{"formula": "Hf₃GeO₈", "sg": "I4̄2m, No. 121", "xc": "r2SCAN", "low-frequency dielectric constant": 22}
{"formula": "AgZnPO₄", "sg": "I4̄, No. 82", "case": "(001)-plane biaxial strain: -0.8%", "xc": "PBEsol", "low-frequency dielectric constant": 7}
{"formula": "ordered Mg₀.₅Zn₀.₅S", "sg": "I4̄2d, No. 122", "xc": "r2SCAN", "low-frequency dielectric constant": 7}
{"formula": "alpha-GdB₃O₆", "xc": "r²SCAN and HSE06", "low-frequency dielectric constant": 9}
{"formula": "ordered SrS₀.₈Se₀.₂", "sg": "C2/m, No. 12", "xc": "PBEsol", "low-frequency dielectric constant": 12}
{"formula": "SrAl₂Si₂O₈", "sg": "C2/c, No. 15", "xc": "r2SCAN", "low-frequency dielectric constant": 7}
{"formula": "double perovskite Ca₃WO₆", "xc": "r2SCAN", "low-frequency dielectric constant": 24, "lab value": "static permittivity 15.3 (polycrystal, microwave dielectric measurement)"}
{"formula": "perovskite LaInO₃", "xc": "r2SCAN", "low-frequency dielectric constant": 25, "lab value": "static permittivity 39 (perovskite)"}
{"formula": "potassium hafnium oxide K₄Hf₅O₁₂", "sg": "P3̄m1, No. 164", "xc": "r2SCAN", "low-frequency dielectric constant": 15}
{"formula": "MnB₂O₄", "sg": "C2/c, No. 15", "xc": "r²SCAN+U and HSE06", "low-frequency dielectric constant": 10}
{"formula": "LiVO3", "sg": "R3c", "xc": "r2SCAN", "low-frequency dielectric constant": 19, "lab value": "LiVO3 (C2/c): static permittivity 20 (single crystal, along Z)"}
{"formula": "Sc₄O₄S₃", "sg": "Amm2, No. 38", "xc": "r2SCAN", "low-frequency dielectric constant": 28}
{"formula": "NaBa₄Be₂Zr₂B₆O₁₈Cl₃", "sg": "P4₂nm, No. 102", "xc": "r2SCAN", "low-frequency dielectric constant": 11}
{"formula": "ordered In₀.₈₇₅Al₀.₁₂₅As", "sg": "F4̄3m, No. 216", "xc": "r²SCAN and r²SCAN+rVV10", "low-frequency dielectric constant": 15}
{"formula": "Ac₄AsPH₄Br₂", "sg": "C2/m, No. 12", "xc": "PBEsol", "remark": "doubtful", "low-frequency dielectric constant": 16}